First-principles data

| Formula | Symmetry | System | Theory | Result | experiment |
|---|---|---|---|---|---|
| monoclinic InHgAsS<sub>3</sub> | Cc | (001) plane strained biaxially by -0.75% | GGA-PBE | directionally averaged hole effective mass (harmonic mean) 0.582 m_0; energy relative to the unstrained structure 0.199 meV atom⁻¹; ⟨σ<sub>∥</sub>⟩ (tension positive) -0.124 GPa | - |
| tetragonal W<sub>2</sub>CoIr<sub>4</sub>Ga | P4/mmm | - | r²SCAN | atomic volume 14 Å³/atom | - |
| CrB-type CaSi | Cmcm | - | PBE+D3(BJ) | atomic volume 23 Å³/atom | volume 24.22 Å³/atom (diffraction) |
| rhombohedral BFO | R3c | (0001) plane strained biaxially by -1.5% | HSE | calculated smallest valence-to-conduction band gap at the same k-point 3.406 eV; maximum local spin moment 4.121 μB | unstrained BiFeO3 (R3c): ordered moment 3.75 μB (for Fe) |
| tetragonal LiMg<sub>3</sub>InAl | P4mm | - | GGA-PBEsol | bulk resistivity at room temperature 9 μΩ·cm | - |
| antiperovskite MgCNi<sub>3</sub> | - | (001) plane strained biaxially by -3.6% | r²SCAN+rVV10 | density of states within about 0.2 eV of the Fermi energy 0.769 states/eV per atom; unscreened plasma energy averaged over polarisation directions 3.605 eV; ħω_p,ab 3.598 eV; Drude ħω_p (c-axis component) 3.618 eV; ⟨ρλ⟩ (orientational average) 10.62 10⁻¹⁶ Ω m²; basal-plane ρλ 10.78 10⁻¹⁶ Ω m² | unstrained MgCNi3 (Pm-3m): plasma energy 2.11 eV (polycrystal, 300 K, Drude-Lorentz fit to infrared conductivity) |
| trigonal SrAl<sub>2</sub>H<sub>2</sub> | P-3m1 | - | PBEsol with the coupling to phonons | linear specific heat coefficient 0.70 mJ/(mol K²) | - |
| hexagonal TiOsP | P-62m | - | r²SCAN | magnetization M 0.0 μ_B/atom | - |